First-principles data

- GaI<sub>2</sub> [R3c, No. 161]: r2SCAN+rVV10 electron effective mass for density of states calculations 1.8 m_e, electron effective density of states (Nc) at 300 K 6e+19 cm^-3, energy separation to the next conduction band 0.09 eV, hole effective mass m<sub>h</sub>* 3.0 m_e, hole DOS mass m<sub>dh</sub> 3.9 m_e, N<sub>V</sub> (300 K) 1.9e+20 cm^-3
- AgAl0.375Ga0.625Se2 [I-42d], random alloy: HSE06 computed bandgap 1.70 eV
- Ca<sub>2</sub>CuRh<sub>3</sub>O<sub>8</sub> [Cm, No. 8]: r2SCAN E<sub>hull</sub> 69 meV/atom, cohesive energy E<sub>c</sub> 4.92 eV/atom, theoretical density 5.44 g/cc
- scheelite-type YVO<sub>4</sub> [I4<sub>1</sub>/a, No. 88], uniaxial strain ∥ [001]: -1.5%: HSE06+BSE exciton binding energy (lowest direct state) 1.019 eV, E<sub>opt</sub> (first bright exciton) 3.802 eV, n at 589 nm including e–h interaction 2.265 [experiment: unstrained YVO4 (tetragonal, I41/amd): refractive index = 2.1 (single crystal, average index)]
- InAl3P2SbAs [Cm], +1% biaxial strain in the (100) plane: optB86b-vdW computed lowest direct band-gap energy E<sub>dir</sub> 0.773 eV
- NaNbO<sub>2</sub>(0001) surface [P6<sub>3</sub>/mmc, No. 194]: r2SCAN+rVV10 E<sub>surf</sub> 1.32 J/m^2
- Ca<sub>3</sub>Mg<sub>2</sub>Cu<sub>2</sub>As<sub>4</sub> [P-3m1, No. 164]: r2SCAN u<sub>rms</sub> of Ca along c at 298 K 0.092 angstrom, r.m.s. amplitude of thermal vibration of Ca transverse to the c-axis at T = 298 K 0.098 angstrom, u<sub>rms</sub> of Mg along c at 298 K 0.097 angstrom, r.m.s. amplitude of thermal vibration of Mg transverse to the c-axis at T = 298 K 0.093 angstrom, u<sub>rms</sub> of Cu along c at 298 K 0.116 angstrom, r.m.s. amplitude of thermal vibration of Cu transverse to the c-axis at T = 298 K 0.093 angstrom
- A15 W: AM05 V/N 15.7 Å³ per atom [experiment: volume = 16.42 Å³/atom (diffraction)]
- CaFeAl4 [Pmma]: r2SCAN magnetic moment 0.00 μ_B/atom
- film of TiN(001) on In<sub>2</sub>O<sub>3</sub>(11−20) (corundum structure): r2SCAN+rVV10 (remark: this method failed a lab check: a work of adhesion's change between two substrates) interfacial work of separation 2.08 J/m^2, work of adhesion (lesser of the work of separation and twice the metal surface energy) 2.08 J/m^2, equilibrium contact angle 80.4 degrees
- BaScP [P4/nmm]: r2SCAN+rVV10 V<sub>zz</sub>(Ba) -5.44 ×10²¹ V/m², η of the EFG at Ba 0.00, Ba quadrupolar coupling constant C<sub>Q</sub> (absolute value) 31.0 MHz, highest Ba NQR frequency 15.5 MHz, V<sub>zz</sub>(Sc) 0.14 ×10²¹ V/m², η of the EFG at Sc 0.00
- Ba<sub>2</sub>CaPbF<sub>8</sub> [I4/mmm, No. 139]: r2SCAN NN Ca–F separation 2.43 angstrom, NN Pb–F separation 2.58 angstrom, NN Ba–F separation 2.64 angstrom
- ScNi<sub>2</sub>In [P6<sub>3</sub>/mmc, No. 194]: r2SCAN average interband ε₂ between 800 and 2500 nm 18
- Cu3AsTe2Se2 [C2]: TASK electronic DOS in a window of about ±0.2 eV centered on the Fermi energy 0.249 states/eV per atom
- Rb2KTl3Cl6 [C2/m]: r2SCAN+rVV10 shifted to the HSE06 gap E<sub>onset</sub> (direct absorption, α = 1/μm) 4.76 eV, computed absorption edge offset above E<sub>g</sub> 0.15 eV, E<sub>onset</sub> (direct absorption, α = 10/μm) 5.30 eV, direct absorption coefficient at 589 nm 0.00 per μm, limiting efficiency of a 0.5-micrometre-thick solar cell based on the direct absorption spectrum 0.0 %
- AgZn<sub>2</sub>AlS<sub>4</sub> [I-42m, No. 121]: r2SCAN electron band mass 0.23 m_e